Task: estimate the r2SCAN+rVV10 shifted to the HSE06 gap result for K2 Se2 in P-62m, hexagonal.
Answer: theoretical absorption onset relative to the band gap 2.36 eV, photon energy at which the direct absorption coefficient reaches 10 μm⁻¹ 4.43 eV, α$_{dir}$(589 nm) 0.00 per μm and ideal PCE at 0.5 μm absorber thickness (direct transitions only) 4.8 %

Task: estimate the r²SCAN result for NaCaPt2P2 in Pmc21.
Answer: plasma frequency 2.71 eV, root-mean-square Fermi velocity 4.16 ×10⁵ m/s, product of electrical resistivity ρ and carrier mean free path λ 28.9 ×10⁻¹⁶ Ω m², plasma frequency along the direction where it is lowest 2.35 eV, ħω_p (max) 2.98 eV and ρ$_{0λ}$ along the best axis 23.9 ×10⁻¹⁶ Ω m²

Task: estimate the r²SCAN result for TaW3 in R-3m.
Answer: Bader volume averaged over Ta sites 14.3 Å^3 and Bader volume averaged over W sites 17.0 Å^3

Task: estimate the AM05 result for Ag1 La1 N1 Zr1 in Cmcm, orthorhombic (remark: doubtful: it includes the strain energy of another functional's geometry).
Answer: formation energy -1.0 eV/atom

Q: What does r²SCAN give for Al5 Ga1 Zn2 in Cmcm, orthorhombic?
A: The density of states at the Fermi level is 0.33 per eV per atom.

Task: estimate the r²SCAN result for Cu1 Ni5 in P-6m2, hexagonal.
Answer: cell volume per atom 11 Å³/atom

Task: estimate the r²SCAN result for N1 P1 V3 in I4/mcm, tetragonal.
Answer: density 5.798 g/cm³, mean distance to the closest neighbouring atom 2.067 Å, length of lattice vector a 5.264 Å, unit-cell parameter c 8.177 Å and mean bond length between the V site and its 2 nearest neighbours 1.995 Å

Q: What does HSE06 with r2SCAN's spin-orbit shift give for BiClTe on TeO2?
A: The theoretical energy gap of TeO$_{2}$ is 3.67 eV and the theoretical energy gap of BiClTe is 1.54 eV.

Q: What does r2SCAN + SOC give for n-type carriers in Mg5 O6 Zn1 in C2/m, monoclinic?
A: The (S²σ/τ)_max at T = 300 K is 2.5 ×10¹⁰ W/(m K² s), the (S²σ/τ)_max at T = 600 K is 6.8 ×10¹⁰ W/(m K² s) and the (S²σ/τ)_max at T = 900 K is 12 ×10¹⁰ W/(m K² s).

Task: estimate the r2SCAN+U result for RbBa2V2F11 in I4/mmm.
Answer: distance between the nearest vanadium and fluorine atoms 1.92 Å, distance between the nearest barium and fluorine atoms 2.79 Å and distance between the nearest rubidium and fluorine atoms 3.05 Å

Task: estimate the r2SCAN+SOC result for HfTi2AlB in P4/mmm.
Answer: formation energy -0.4 eV/atom

Task: estimate the r2SCAN+rVV10 result for C$_{26}$H$_{28}$O$_{4}$ in P-1, triclinic.
Answer: Bader volume averaged over C sites 10.0 Å^3, Bader volume averaged over H sites 6.8 Å^3 and Bader volume averaged over O sites 13.4 Å^3

Task: estimate the r²SCAN result for Cr3 N1 Nb3 in Fd-3m, cubic.
Answer: orbital-resolved DOS at E$_{F}$ for Nb 4d (eV⁻¹ per Nb atom) 0.61, orbital-resolved DOS at E$_{F}$ for Cr 3d (eV⁻¹ per Cr atom) 0.87 and orbital-resolved DOS at E$_{F}$ for N 2p (eV⁻¹ per N atom) 0.060

Q: What does r²SCAN give for F12 Th1 Zr2 in C2/m, monoclinic?
A: The bulk modulus divided by modulus of rigidity is 2.00, the P-wave velocity V$_{P}$ is 5.88 km s⁻¹, the transverse sound velocity is 3.22 km s⁻¹, the average sound velocity is 3.59 km s⁻¹, the Debye temperature θ$_{D}$ is 446 K and the minimum lattice thermal conductivity is 1.2 W/mK.

Q: What does SevenNet-l3i5+D3(BJ) (machine-learned potential) give for Ag1 O2 Rb1 in Pmmm, orthorhombic?
A: The frequency of the lowest Γ-point optical mode (negative values denote imaginary frequencies) is 58.11 cm-1.

Q: What does r²SCAN give for ZrCu3Ge2 in C2/m?
A: The electric field gradient V$_{zz}$ at Zr is 2.63 ×10²¹ V/m², the EFG asymmetry parameter η at the Zr site is 0.19, the magnitude of the Zr quadrupole coupling constant is 11.2 MHz and the highest pure quadrupole resonance frequency of zirconium is 3.34 MHz.

Task: estimate the r2SCAN+U result for F5 Ni3 O1 in P2$_{1}$, monoclinic.
Answer: a-axis hole mass m$_{h}$,a 1.2 m_e and b-axis hole effective mass 2.3 m_e

Task: estimate the r2SCAN+U shifted to the HSE06 gap result for Ag1 Ca1 Cl6 Cr1 in P-31c, trigonal.
Answer: photon energy at which the direct absorption coefficient reaches 1 μm⁻¹ 3.41 eV, theoretical absorption onset relative to the band gap 0.16 eV, photon energy at which the direct absorption coefficient reaches 10 μm⁻¹ 3.47 eV, α$_{dir}$(589 nm) 0.00 per μm and ideal PCE at 0.5 μm absorber thickness (direct transitions only) 1.7 %

Q: What does r²SCAN give for Cu2 O5 Ti2 in C2/c, monoclinic?
A: The cell volume per atom is 12 Å³/atom.

Q: What does SevenNet-l3i5 (machine-learned potential) give for Co1 Mo1 Pt2 in P4/mmm, tetragonal?
A: The c$_{44}$ is 126.7 GPa, the Poisson's ratio from the Hill-averaged bulk and shear moduli is 0.311, the aggregate compressional wave velocity V$_{P}$ is 4.716 km s⁻¹, the shear sound speed (polycrystalline) is 2.472 km s⁻¹ and the Θ$_{D}$ (elastic) is 338.6 K.

Task: estimate the r²SCAN result for Bi2 Hf1 Zr6 in P-62m, hexagonal.
Answer: plasma frequency 1.42 eV, root-mean-square Fermi velocity 1.94 ×10⁵ m/s, product of electrical resistivity ρ and carrier mean free path λ 53.7 ×10⁻¹⁶ Ω m², plasma frequency along the direction where it is lowest 1.32 eV, ħω_p (max) 1.59 eV and ρ$_{0λ}$ along the best axis 43.4 ×10⁻¹⁶ Ω m²

Q: What does r2SCAN+rVV10 give for RbKPu2Cl8 in P2/m?
A: The magnetization M is 0.0 Bohr magnetons per atom.

As measured, S4 Tl3 V1 (I-43m) has a volume of 26.41 Å³/atom (diffraction).
Task: estimate the vdW-DF2 result for S4 Tl3 V1 in I-43m, cubic.
Answer: cell volume per atom 31 Å³/atom

Q: What does r2SCAN+U give for F3 Mn2 O1 in Imma, orthorhombic (remark: without LO-TO splitting)?
A: The top zone-centre optical mode is 594 cm-1.

Q: What does r²SCAN give for Ca2 Pd8 Pt1 Sr1 in R-3m, rhombohedral?
A: The distance between the nearest palladium and platinum atoms is 2.67 Å, the Pd–Pd nearest-neighbor distance is 2.68 Å, the distance between the nearest calcium and palladium atoms is 3.08 Å and the distance between the nearest strontium and palladium atoms is 3.11 Å.

Task: estimate the r²SCAN result for Ag1 La2 O4 in I4/mmm, tetragonal.
Answer: Ag 4d electron count per atom (filled states) 9.3, silver 4d band centre (filled states only, Fermi level at zero) -4.31 eV, La 5d electron count per atom (filled states) 1.2, lanthanum 5d band centre (filled states only, Fermi level at zero) -2.87 eV, La 4f electron count per atom (filled states) 0.2 and lanthanum 4f band centre (filled states only, Fermi level at zero) -1.96 eV

Task: estimate the HSE result for the B$_\text{C}$ defect in C1 Mg1 N2 in P6$_{3}$/mmc, hexagonal (x_B = 25%).
Answer: theoretical electronic gap between occupied and empty levels 0.000 eV

Q: What does r2SCAN+DMFT at 600 K with a fixed double counting, paramagnetic give for Fe2 In1 Th2 in Cmmm, orthorhombic (double counting: fixed, bands: r2scan, kelvin: 600)?
A: The charge gap of the paramagnetic DMFT solution is 0.0 eV, the max. long-lived local moment m$_{z}$ (DMFT, PM phase) is 0.79 μB and the largest equal-time local moment along one axis in DMFT is 1.90 μB.

Q: What does r²SCAN give for Ni5AuZn4 in P4/mmm?
A: The unscreened plasma energy of the conduction electrons is 5.30 eV, the minimum Drude plasma frequency over polarization directions is 4.75 eV, the ħω of the lowest plasmon is 12.89 eV, the LSPR quality factor −ε′/ε″ (λ = 633 nm) is 0.55, the solar absorptivity of the opaque material is 36 % and the luminous transmittance T$_{lum}$ for a 10 nm thin film is 34 %.

Task: estimate the HSE06 + SOC result for n-type carriers in Ca1 La1 N1 O1 in P4/mmm, tetragonal.
Answer: absolute Seebeck coefficient S(T = 600 K) at doping level N = 1e+18 cm⁻³ -492 μV K⁻¹, absolute Seebeck coefficient S(T = 600 K) at doping level N = 1e+19 cm⁻³ -297 μV K⁻¹ and absolute Seebeck coefficient S(T = 600 K) at doping level N = 1e+20 cm⁻³ -128 μV K⁻¹

Task: estimate the an optimally tuned hybrid (PBE-based) result for A-La$_{2}$O$_{3}$.
Answer: SR exact-exchange weight from optimal tuning 22.2 % and ⟨r²⟩ − ⟨r⟩² of the Wannier function used for tuning 1.59 Å²

Q: What does perturbation theory (r2SCAN) give for Ag2 Ga2 S1 Se3 in C2, monoclinic?
A: The ε$_{∞}$ (AMSET input) is 7.3.